Al3CuRh2Hf3 (P-62m) by DFT (r2SCAN) -> electronic density of states at the Fermi level N(E_F) 0.25 per eV per atom
Na3Eu(CO3)3 (Ama2) by r²SCAN shifted to the HSE06 gap -> real part of the refractive index for E ∥ a at 589 nm 1.75, refractive index n_b at 589 nm 1.70, refractive index n in the crystallographic c direction at λ = 589 nm 1.63
HfZr5Al3 (P63/mcm) by DFT (r2SCAN) -> calculated energy gap 0.00 eV
CdBa3Te2O9 (P-3m1) by DFT (r2SCAN) -> percentage of solar radiation absorbed by an opaque slab 73 %, light transmittance τ_v of a 10 nm layer 85 %, energy width ΔE of the hyperbolic window 0.00 eV, mean interband ε″ (800–2500 nm) 9.3
protoenstatite (MgSiO3) by r²SCAN shifted to the HSE06 gap -> RI (long-wavelength limit) 1.61, clamped-ion dielectric permittivity ε(∞) 2.59, n(589 nm) 1.62, long-wavelength Δn 0.011, optical anisotropy Δn (589 nm) 0.011, V-number 80; vs experimental value: size of the birefringence 0.01 (protoenstatite, at 589 nm); MgSiO3 (Pbca): electronic permittivity 2.76 (along a, 60 K, polarised infrared reflectance); MgSiO3 (enstatite (orthorhombic)): refractive index 1.65 (at 589 nm, single value)
Zn2Mg2SeTe3 (P-4m2) by DFT (r2SCAN) -> lowest zone-centre optic mode frequency (negative when imaginary) 43.58 cm-1
CuP2 (C2/c) by DFT (r2SCAN) -> n(Cu 3d) per atom summed over filled states 9.6, DOS-weighted average of E − E_F over occupied Cu 3d states -3.69 eV, n(P 3p) per atom summed over filled states 3.6, DOS-weighted average of E − E_F over occupied P 3p states -4.71 eV
Y3Mg3PtAu2 (P-62m) by DFT (r2SCAN) -> imaginary dielectric function ε_2 (interband only) at 3 eV 6.7, imaginary dielectric function ε_2 (interband only) at 5 eV 5.9
Sn4Pd3Co2Ti4 (101) (P42/nmc) by DFT (r2SCAN) -> vacuum work function 4.26 eV
Pu2ICl3 (C2/m) by r²SCAN+rVV10 -> volume magnetization μ_0M 0.69 T, spin polarisation P(E_F) 100 %
Ir3Cr2V (Cmmm) by DFT (r2SCAN) -> C11 387 GPa, C12 168 GPa, C13 206 GPa, C22 402 GPa, C23 196 GPa, C33 405 GPa
VGaO4 (C2/m), gallium self-interstitial by r²SCAN with HSE06 band edges -> unpaired electron number in the q = +3 state 0.00, unpaired electron number in the q = +2 state 1, unpaired electron number in the q = +1 state 0.00, unpaired electron number in the q = 0 state 1
BiSc2Y2P (I4mm) by DFT (r2SCAN) -> logarithmic volume derivative of the magnetic moment 1.62, hydrostatic bulk modulus 74.7 GPa
Ga3AgK2F12 (R-3m) by DFT (r2SCAN) -> enthalpy of formation -2.78 eV per atom
TiCl3 (R-3), under 3 GPa pressure by DFT (LDA) -> electronic DOS in a window of about ±0.2 eV centered on the Fermi energy 0.600 states/eV per atom, spin polarization near the Fermi level 84.32 %, largest atomic spin magnetic moment 0.951 μ_B
AgGeSbO5 (C2/c), free holes by r²SCAN with spin–orbit coupling (remark: The undoped crystal's own electrons and holes change the coefficient by 10 μV/K or more up to 10¹⁸ per cm³ at 600 K and up to 10²⁰ at 900 K, and the second set's often at heavier doping and lower temperature too. Those values, of which some even have their sign reversed, hang on the gap, and on giving electrons and holes the same relaxation time. r2SCAN usually makes a gap too narrow. HSE06 gives these bands a gap of 2.05 eV; The holes are so heavy that they may hop rather than move in bands, which the calculation assumes) -> S (900 K, doping 1e+18 cm⁻³) -436 μV/K, S (900 K, doping 1e+19 cm⁻³) 87 μV/K, S (900 K, doping 1e+20 cm⁻³) 457 μV/K, S (900 K, doping 1e+21 cm⁻³) 269 μV/K
BaGa2Te4 (P4/nbm) by r²SCAN+rVV10 -> cell volume per atom 34.7 Å3/atom
Au3CaGe (P4/nmm) by DFT (r2SCAN) (remark: metallic, and in good metals electrons carry most of the heat) -> ratio of bulk modulus to shear modulus 4.14, speed of longitudinal sound waves 3.20 km/s, shear-wave speed c_s 1.37 km/s, average sound velocity 1.55 km/s, Debye temperature 167 K, lower limit of lattice thermal conductivity 0.43 W/m-K
PtCu2Er2Ba3O10 (C2/m) by DFT (r2SCAN) -> density of states effective mass for electrons 23 m_e, effective density of states in the conduction band at 300 K 2.7e+21 cm^-3, energy difference from the first conduction band to the next with the same spin 1.18 eV, hole effective mass 6.8 m_e, hole DOS effective mass 5.9 m_e, valence-band effective DOS at 300 K 3.6e+20 cm^-3
V3ZnCs2F12 (R-3m) by r²SCAN+U -> plasma frequency 0.35 eV, RMS Fermi velocity 0.60 ×10⁵ m/s, resistivity–mean free path product (ρλ) 259 ×10⁻¹⁶ Ω m², lowest free-carrier plasma energy 0.09 eV, ω_p,max 0.42 eV, figure of merit ρλ along the optimal transport axis 177 ×10⁻¹⁶ Ω m²
1L MoSSe (Se side down)/TiC(100) by r²SCAN+rVV10 -> rigid work of separation 0.446 J m-2, sheet-to-surface distance 3.209 Å, contact work function 4.682 eV, vacuum level shift on adding the 2D layer 0.633 eV
Ca3SiO5 (P-43m) by GW (G₀W₀@HSE06) -> calculated minimum direct band gap 5.819 eV
BaCa2MgSi2O8 (P-3) by DFT-PBEsol -> enthalpy of formation -3.08 eV per atom
V2SrTl2O7 (R32) by DFT (r2SCAN) -> density of states effective mass for electrons 10 m_e, effective density of states in the conduction band at 300 K 8.5e+20 cm^-3, ΔE to next CB 0.00 eV, hole effective mass 1.1 m_e, hole DOS effective mass 1.7 m_e, valence-band effective DOS at 300 K 5.5e+19 cm^-3
InLuCl2Br4 (C2), in the YLuCl2Br4 lattice by HSE06+BSE (remark: doubtful) -> binding energy of the lowest zero-momentum exciton 1.253 eV, spectral position of the lowest-energy bright exciton 2.836 eV, refractive index at 589 nm including excitonic effects 2.013
AlNi2Mg3La2 (Cm) by DFT (r2SCAN) -> Al-site V_zz 1.33 ×10²¹ V/m², asymmetry parameter of the electric field gradient at Al 0.07, unsigned quadrupole coupling constant (QCC) of Al 4.73 MHz, maximum aluminum nuclear quadrupole resonance (NQR) frequency 1.42 MHz
SnAgPt2 (Fm-3m) by DFT (r2SCAN) -> calculated energy gap 0.00 eV
Ga2InN3 (Cmc21) by r²SCAN+rVV10 -> smallest principal value of the conduction-band effective mass tensor 0.14 m_e, heaviest principal electron mass 0.15 m_e, interband spacing to the next-higher band at the electron band edge 2.69 eV, smallest vertical gap to the next band up among states near the conduction band edge 2.60 eV, energy separation between the CBM and the opposite-spin conduction band edge 0.00 eV, effective hole mass m_h* along the direction of smallest mass 1.37 m_e
CuAu-ordered InCuS2 by DFT (r2SCAN) -> C11 124 GPa, C12 38.7 GPa, C13 62.6 GPa, C33 94.5 GPa, C44 36.5 GPa, C66 15.2 GPa
TiMoCu (P4/nmm) by OFR2 -> electronic DOS in a window of about ±0.2 eV centered on the Fermi energy 0.512 states/eV per atom
Ge2Si (10-10) (P-3m1), H-terminated 13.7 Å slab by hybrid DFT (HSE06) -> surface EA 3.38 eV
IrNiO4 (Cmmm) by r²SCAN+U -> C44 72.8 GPa, C55 120 GPa, C66 30.8 GPa